| crystal | theory | mean coefficient of linear thermal expansion at T = 300 K [ppm/°C] | Grüneisen constant γ at 300 K | heat capacity Cp at 300 K [J/(mol K)] | standard entropy at 298.15 K [J/(mol K)] | observed |
|---|---|---|---|---|---|---|
| rock-salt PbSe | PET-OMAD-S (machine-learned potential) | 22.14 | 2.206 | 51.38 | 105.36 | linear thermal expansion coefficient = 19.5 10⁻⁶/K (rock-salt, 300 K), Grüneisen parameter = 1.65 (NaCl type), heat capacity = 50.2 J/(mol K) (cubic, 298 K), standard entropy = 102.5 J/(mol K) (298.15 K, evaluated compilation) |